Crystal & Space group & Case & Method & Remark & Result & measured \\
\hline
orthorhombic GaAgY2 & Amm2 & - & r2SCAN & - & unscreened intraband plasma energy 3.24 eV; lowest bare plasma energy over all polarisations 2.30 eV; energy of the lowest-lying plasmon 12.67 eV; quasi-static Q_LSPR (−ε1/ε2) at 633 nm 0.39; opaque-surface solar absorptance α_sol 43 %; VLT (10 nm film) 38 % & - \\
tetragonal CuAg & P4/mmm & - & HSE06 & - & lowest ω_opt(Γ) (< 0 if imaginary) 131.5 cm^-1 & - \\
cubic Ru2ZrGe & Fm-3m & - & PET-OMat-S (machine-learned potential) & - & volume per atom 15.5 Å3/atom & - \\
orthorhombic In4AuPdBa2 & Amm2 & - & r2SCAN & - & ρλ product along the least favorable axis 24.9 ×10⁻¹⁶ Ω m² & - \\
triclinic C7H5N3O6 & P-1 & - & r2SCAN+rVV10 shifted to the HSE06 gap & - & long-wavelength refractive index 1.84; ε_inf 3.38; n at 589 nm 1.91; Δn(λ → ∞) 0.309; 589 nm birefringence 0.362; Abbe number (νd) 16 & - \\
orthorhombic Ga2BaTe4 & Cccm & calculated at 300 K & r2SCAN+rVV10 & - & v_median of heat carriers along the axis of smallest κ 1.0 km/s; median τ of heat-carrying phonons along the direction of lowest κ 25 ps & - \\
silicon & - & carbon–nitrogen defect pair (CSi–NSi) & r2SCAN & - & E(0/−) - E_VBM 0.36 eV & - \\
Ta4Nb & I4/m & - & PBEsol & - & electronic density of states near the Fermi level (within about 0.4 eV) 1.331 states/eV per atom & - \\
amorphous (SiO2)0.667(B2O3)0.19(MgO)0.143 & - & - & r2SCAN & a learned potential made the glass & dielectric constant κ (static) 4.638 & - \\
triclinic NiNa4PoO6 & P-1 & - & r2SCAN+U & - & paramagnetic Curie temperature θp 17 K & - \\
ScSnF5 & C2/c & - & r2SCAN & - & electric field gradient Vzz at Sc -2.88 ×10²¹ V/m²; quadrupole asymmetry parameter for scandium 0.78; magnitude of the Sc quadrupole coupling constant 15.3 MHz; maximum scandium nuclear quadrupole resonance (NQR) frequency 3.06 MHz; electric field gradient Vzz at Sn -16.4 ×10²¹ V/m²; quadrupole asymmetry parameter for tin 0.57 & - \\
film of ruthenium on AlGaN2(000-1) & - & - & r2SCAN with HSE06 band edges & this method failed its lab check & electron Schottky barrier 2.27 eV; hole Schottky barrier 1.91 eV & - \\
orthorhombic ZnRb2Sb2Te5 & Pnma & - & HSEsol & - & negative of the reaction energy for O2 uptake 4.12 eV per molecule & - \\
trigonal ZrCrSe4 & P3m1 & - & r2SCAN+rVV10 & - & density 5.40 g/cc; energy above the convex hull of competing phases 184 meV per atom; atomization energy per atom 4.39 eV per atom; density of states at the Fermi level 0.45 per eV per atom & - \\
trigonal NiMo2TiP4 & P-3m1 & - & r2SCAN & - & L* 76; redness (a*) -2; b* (CIELAB color) -2; C* 3 & - \\
PdPt6Cu & P4/mmm & - & r2SCAN & - & interband imaginary permittivity ε″ at 3 eV 10; interband imaginary permittivity ε″ at 5 eV 4.6 & - \\
rhombohedral TbRbO2 & R-3m & - & r2SCAN shifted to the HSE06 gap & - & real part of the refractive index at 589 nm with the electric field perpendicular to c 1.89; refractive index along the c axis at 589 nm 1.82 & - \\
La2Cu4AsP3 & P-4m2 & - & r2SCAN & - & 5d orbital population per La atom (occupied states) 2.2; 4f orbital population per La atom (occupied states) 0.3; centroid of the occupied La 4f PDOS (EF = 0) -2.33 eV; 3d orbital population per Cu atom (occupied states) 9.7; centroid of the occupied Cu 3d PDOS (EF = 0) -3.93 eV; 4s orbital population per As atom (occupied states) 1.6 & - \\
K3Ag3Ta2S8 & C2/c & - & r2SCAN+rVV10 & - & mean net atomic charge of K from Bader analysis 0.85 e; mean net atomic charge of Ag from Bader analysis 0.34 e; mean net atomic charge of Ta from Bader analysis 1.99 e; mean net atomic charge of S from Bader analysis -0.94 e & - \\
MgAg5Zn6 & Immm & - & r2SCAN & - & spectral width of the indefinite-permittivity range 0.00 eV; absorptive part ε2 of the interband dielectric function averaged from 800 to 2500 nm 16 & - \\
triclinic cupric oxide & P-1 & - & r2SCAN+U+rVV10 & - & computed band gap 1.11 eV & - \\
boron phosphide (110) [F-43m] deposited on dysprosium oxide (110) [Ia-3] & - & - & r2SCAN+rVV10 with HSE06 band edges & 4f levels left out & band offset VBM(BP) − VBM(Dy2O3) 2.72 eV; band offset CBM(BP) − CBM(Dy2O3) -0.819 eV & - \\
orthorhombic MnMgB4 & Cmmm & - & r2SCAN & - & maximum magnon velocity 58 km/s & - \\
tetragonal SiTe3 & P4/mmm & - & r2SCAN & - & K0 54 GPa & - \\
tetragonal titanium tritelluride & P4/mmm & - & SCAN & - & total magnetic moment per atom 0.50 μB per atom & - \\
hexagonal Ni3Ce7 & P63mc & - & vdW-DF-cx & it relaxed far from the starting structure & total magnetic moment per atom 0.00 μB per atom & - \\
LiNb3O8 & Cmcm & Nb on Li's site & r2SCAN with HSE06 band edges & further charges may be stable & zero-phonon transition energy for hole capture by the q = +3 defect 2.95 eV; Franck–Condon relaxation energy on hole trapping by the +3 charge state 0.85 eV; mean energy of the phonons coupled to hole capture by a centre of charge +3 90 meV; lower limit on the Huang–Rhys factor for hole capture by a center of charge +3 9.4; classical hole capture barrier from the configuration coordinate diagram (initial charge +3) 1.31 eV; luminescence band maximum for radiative capture of a hole by the defect with charge +3 2.10 eV & - \\
hexagonal HfTe & P-6m2 & - & r2SCAN & - & reflectivity (450 nm) 46 %; reflectivity (550 nm) 43 %; reflectivity (633 nm) 46 %; reflectivity (650 nm) 46 % & - \\
Ca2Al(OH)6I·2H2O & P1 & - & r2SCAN+rVV10 & - & energy above the hull (EAH) 0.0 meV per atom; atomization energy per atom 4.30 eV per atom; density 2.49 g/cc; SOC-corrected formation energy -1.759 eV per atom & Ca2Al(OH)6I(H2O)2 (iodoaluminate AFm, R-3): density = 2.421 g/cm³ (X-ray diffraction) \\
triclinic W4MgO12 & P1 & - & r2SCAN+U & One compound that might be among its lowest competing phases, W8O21 (from the Materials Project, space group Pbam, with 116 atoms in its primitive cell), went uncalculated, so the energy above the hull may be too low & energy above the hull (EAH) 79 meV per atom & - \\
monoclinic MgCaGe2O6 & C2/c & calcium vacancy (VCa), Δμ at the growth limit of lowest defect ΔHf & r2SCAN with HSE06 band edges & - & formation energy in the +2 charge state with the Fermi level at the valence band maximum 2.90 eV; formation energy in the -1 charge state with the Fermi level at the valence band maximum 5.09 eV; formation energy in the -2 charge state with the Fermi level at the valence band maximum 7.20 eV & - \\
silver(110) [Fm-3m] deposited on gallium oxide (100) [C2/m] & - & - & r2SCAN+rVV10 & this method failed a lab check: work of separation & work of separation per unit area 0.799 J/m² & - \\